DFT results

- Hf3Sr4O10 in I4/mmm, under biaxial strain of +1% in the (110) plane, other dimensions fixed: hybrid DFT (HSE06) calculated smallest direct gap 5.553 eV
- SnCaF6 in Fm-3m: DFT (r2SCAN) calculated smallest direct gap 6.588 eV
- ordered Cd0.4Hg0.2Zn0.4Te in R3m: HSE12 calculated smallest direct gap 1.406 eV
- Al6PAs5 in C222, under biaxial strain of +1.5% in the (001) plane, other dimensions fixed: hybrid DFT (HSE06) calculated smallest direct gap 2.073 eV
- CdMg5O6 in P-3m1: DFT (r2SCAN) calculated smallest direct gap 3.175 eV
- ordered RuSi0.5Ge0.5 in P2_1: AM05 (remark: doubtful: the gap is so narrow that the bands may be crossed or inverted) calculated smallest direct gap 0.255 eV [experimental value: RuSi0.5Ge0.5 (alloy, P213): band gap 0.2 eV (electrical transport)]
- rock-salt InN in Fm-3m: hybrid DFT (HSE06) calculated smallest direct gap 1.937 eV [experimental value: InN (P63mc): band gap 0.7 eV (300 K, direct)]
- ZnGeO3 (zinc metagermanate) in R32: HSEsol calculated smallest direct gap 4.036 eV
- ordered W0.5Mo0.5S1.5Se0.5 in P3m1, +3.6% [0001] uniaxial strain, lateral dimensions fixed: rev-vdW-DF2 calculated smallest direct gap 1.073 eV
- SnLu2MgO6 in R-3: hybrid DFT (HSE06) calculated smallest direct gap 5.654 eV
- LuTaO4 in Cmc21, +1% uniaxial strain along [001]: LAK calculated smallest direct gap 4.545 eV
- GaAl3Sb4 in P-4m2: TASK calculated smallest direct gap 1.715 eV